Calculated properties

Task: estimate the PET-OMat-S (machine-learned potential) result for Hf$_3$Si$_2$ [P4/mbm, no. 127] (ε$_{biax}$ = +0.5% in the (001) plane).
Answer: lowest optical phonon at the zone centre (negative if imaginary) 98.07 cm⁻¹

Q: What does HSE06 give for WCu2 [P6/mmm] (on the lattice of TiCu2)?
A: The lowest optical phonon at the zone centre (negative if imaginary) is 57.83 cm⁻¹.

Q: What does LDA give for cesium hexabromotungstate(V) [R$\bar{3}$m, no. 166] ((0001) biaxial strain, ε$_∥$ = +4.5%, ε$_⊥$ = 0)?
A: The lowest optical phonon at the zone centre (negative if imaginary) is -26.62 cm⁻¹.

Task: estimate the r2SCAN result for MgLaNi$_2$Bi$_2$ [P$\bar{3}$m1, no. 164].
Answer: lowest optical phonon at the zone centre (negative if imaginary) 54.15 cm⁻¹

Q: What does rVV10 give for 1T-niobium ditelluride (under 1 GPa)?
A: The lowest optical phonon at the zone centre (negative if imaginary) is 105.4 cm⁻¹.

Task: estimate the PBEsol result for CdZnTe2 [P3m1].
Answer: lowest optical phonon at the zone centre (negative if imaginary) 20.22 cm⁻¹, mean lattice thermal conductivity at 300 K 3.790 W/(m K), lattice thermal conductivity across the c axis at 300 K 4.060 W/(m K) and mean lattice thermal conductivity at 300 K with a single isotope of each element 3.860 W/(m K)
As measured, Cd0.5Zn0.5Te (alloy, F-43m) has a thermal conductivity of 2.473 W/(m K) (295 K, photopyroelectric diffusivity and effusivity).

Task: estimate the PET-OMat-S (machine-learned potential) result for NiWF$_6$ [R$\bar{3}$, no. 148].
Answer: lowest optical phonon at the zone centre (negative if imaginary) 101.7 cm⁻¹

Q: What does HSE06 give for Fe$_2$CoIr$_6$ [P$\bar{3}$1m, no. 162] (remark: doubtful)?
A: The lowest optical phonon at the zone centre (negative if imaginary) is 82.32 cm⁻¹.

Q: What does PET-MAD-S 1.6 (machine-learned potential) give for Zr$_2$BiSb [R3m, no. 160]?
A: The lowest optical phonon at the zone centre (negative if imaginary) is 107.9 cm⁻¹.

Task: estimate the LDA result for W$_3$Ir [Pm$\bar{3}$n, no. 223].
Answer: lowest optical phonon at the zone centre (negative if imaginary) 85.80 cm⁻¹

Q: What does PET-MAD-S 1.6 (machine-learned potential) give for Ca$_2$HfZrSbP$_3$ [Pm, no. 6] (under 2 GPa)?
A: The lowest optical phonon at the zone centre (negative if imaginary) is 71.35 cm⁻¹.

Task: estimate the PBEsol result for bct Si [I4/mmm] (at 4 GPa).
Answer: lowest optical phonon at the zone centre (negative if imaginary) 118.0 cm⁻¹

Task: estimate the LDA result for V$_3$Mo$_2$ [R$\bar{3}$m, no. 166].
Answer: lowest optical phonon at the zone centre (negative if imaginary) 211.4 cm⁻¹

Q: What does PET-OMAD-S (machine-learned potential) give for BePbSb$_2$ [I$\bar{4}$2d, no. 122] ((100) biaxial strain, ε$_∥$ = +2%, ε$_⊥$ = 0)?
A: The lowest optical phonon at the zone centre (negative if imaginary) is 46.67 cm⁻¹.

Task: estimate the PET-MAD-S 1.6 (machine-learned potential) result for Ba$_2$SrS$_3$ [Immm, no. 71].
Answer: lowest optical phonon at the zone centre (negative if imaginary) 79.94 cm⁻¹

Q: What does PBEsol give for ZrRuIrAl [F$\bar{4}$3m, no. 216]?
A: The lowest optical phonon at the zone centre (negative if imaginary) is 189.2 cm⁻¹.

Task: estimate the PBEsol result for In4Sb3P [Cm] (+1% uniaxial strain along [001]).
Answer: lowest optical phonon at the zone centre (negative if imaginary) 26.57 cm⁻¹

Q: What does PBEsol give for Cs$_2$CdGeS$_4$ [I$\bar{4}$, no. 82]?
A: The lowest optical phonon at the zone centre (negative if imaginary) is 39.87 cm⁻¹, the mean electronic relative permittivity is 4.923, the long-wavelength refractive index (mean over directions) is 2.219 and the birefringence (extraordinary less ordinary index) is -0.114.

Q: What does PET-OMAD-S (machine-learned potential) give for MgCd$_3$S$_4$ [R3m, no. 160] ((10$\bar{1}$0) biaxial strain, ε$_∥$ = -4.5%, ε$_⊥$ = 0)?
A: The lowest optical phonon at the zone centre (negative if imaginary) is 22.22 cm⁻¹.

Q: What does SevenNet-l3i5 (machine-learned potential) give for Co$_5$PdFe$_2$ [R3m, no. 160]?
A: The lowest optical phonon at the zone centre (negative if imaginary) is 38.08 cm⁻¹.

Q: What does r²SCAN+rVV10 give for TlNbOBr$_4$ [C2, no. 5] (shear strain of +5.4% between the [010] and [100] directions)?
A: The lowest optical phonon at the zone centre (negative if imaginary) is 30.09 cm⁻¹.

Task: estimate the MACE-MPA-0 (machine-learned potential) result for MnRuP4 [P2/m].
Answer: lowest optical phonon at the zone centre (negative if imaginary) 146.6 cm⁻¹

Task: estimate the r2SCAN result for RhCo [I4$_1$/amd, no. 141] (remark: doubtful).
Answer: lowest optical phonon at the zone centre (negative if imaginary) 147.6 cm⁻¹

Q: What does MACE-MPA-0 (machine-learned potential) give for aluminum monoxycarbide [R$\bar{3}$m, no. 166]?
A: The lowest optical phonon at the zone centre (negative if imaginary) is 129.8 cm⁻¹.

Task: estimate the HSE06 result for Mn$_2$CoGa [F$\bar{4}$3m, no. 216] (ε$_{biax}$ = +2.4% in the (001) plane).
Answer: lowest optical phonon at the zone centre (negative if imaginary) 145.4 cm⁻¹

Task: estimate the PBEsol result for Ag$_2$SiS$_3$ [Cc, no. 9] (-3% strain along the [010] axis, no transverse cell relaxation).
Answer: lowest optical phonon at the zone centre (negative if imaginary) 27.12 cm⁻¹, mean electronic relative permittivity 7.729 and long-wavelength refractive index (mean over directions) 2.780

Task: estimate the r2SCAN result for Ba$_2$AsTaO$_6$ [Fm$\bar{3}$m, no. 225] (remark: doubtful: two programs disagree under PBEsol).
Answer: lowest optical phonon at the zone centre (negative if imaginary) -243.2 cm⁻¹

Task: estimate the SevenNet-0 (machine-learned potential) result for Pb$_5$HgSe$_4$Te$_2$ [P$\bar{6}$m2, no. 187].
Answer: lowest optical phonon at the zone centre (negative if imaginary) 11.81 cm⁻¹

Q: What does PET-MAD-S 1.6 (machine-learned potential) give for Sn2HfSiO8 [Imm2]?
A: The lowest optical phonon at the zone centre (negative if imaginary) is 73.77 cm⁻¹, the mean lattice thermal conductivity at 300 K is 13.01 W/(m K) and the mean lattice thermal conductivity at 300 K with a single isotope of each element is 13.23 W/(m K).

Task: estimate the r2SCAN result for Cs$_6$OS$_2$ [P$\bar{3}$m1, no. 164].
Answer: lowest optical phonon at the zone centre (negative if imaginary) -29.00 cm⁻¹, mean electronic relative permittivity 3.832, long-wavelength refractive index (mean over directions) 1.958 and birefringence (extraordinary less ordinary index) 0.011

Q: What does PET-OMAD-S+D3(BJ) (machine-learned potential) give for LiScBr$_4$ [P2/m, no. 10]?
A: The lowest optical phonon at the zone centre (negative if imaginary) is 69.93 cm⁻¹.

Q: What does PET-OMAD-S (machine-learned potential) give for In3GaAl2N6 [P3m1] (+2.4% biaxial strain in the (0001) plane)?
A: The lowest optical phonon at the zone centre (negative if imaginary) is 52.88 cm⁻¹.